Measured properties

compound & method & volume of the conventional unit cell \\
\hline
KF (Fm-3m, Z = 4, 298 K) & experiment & 152.3 Å³, or 19.03 Å³ per atom \\
LuTiGe (P4/nmm, 6 atoms per cell, powder X-ray diffraction) & experiment & 117.2 Å³, or 19.53 Å³ per atom \\
Ti2Pd (I4/mmm, 6 atoms per cell, diffraction) & experiment & 96 Å³, or 16.00 Å³ per atom \\
Li2S (fluorite, Fm-3m, Z = 4) & experiment & 185.2 Å³, or 15.43 Å³ per atom \\
FeI2 (CdI2 type, P-3m1, 3 atoms per cell, 298 K) & experiment & 94.94 Å³, or 31.65 Å³ per atom \\
C10H5BrCl2N2 (P21, 40 atoms per cell, 110 K, diffraction) & experiment & 527.9 Å³, or 13.20 Å³ per atom \\
KP2Rh2 (I4/mmm, 10 atoms per cell, diffraction) & experiment & 195.9 Å³, or 19.59 Å³ per atom \\
BaCdS2 (Pnma, 16 atoms per cell, diffraction) & experiment & 422.1 Å³, or 26.38 Å³ per atom \\
YMg2 (P63/mmc, 12 atoms per cell, diffraction) & experiment & 305.7 Å³, or 25.47 Å³ per atom \\
Mn2ZnP2H2O9 (P21/c, 64 atoms per cell, 296 K, diffraction) & experiment & 690.2 Å³, or 10.78 Å³ per atom \\
Cs3CrF7 (K3SiF7 type, P4/mbm, 22 atoms per cell) & experiment & 439.7 Å³, or 19.99 Å³ per atom \\
Sc2VRh5B2 (P4/mbm, Z = 2, 298 K) & experiment & 266.4 Å³, or 13.32 Å³ per atom \\
KAgF3 (Cmmm, Z = 2, diffraction) & experiment & 161 Å³, or 16.10 Å³ per atom \\
C15H22O3 (P1, Z = 1, 123 K, diffraction) & experiment & 346 Å³, or 8.65 Å³ per atom \\
HgH4C3Br2N (P-1, 22 atoms per cell, 100 K, diffraction) & experiment & 338.6 Å³, or 15.39 Å³ per atom \\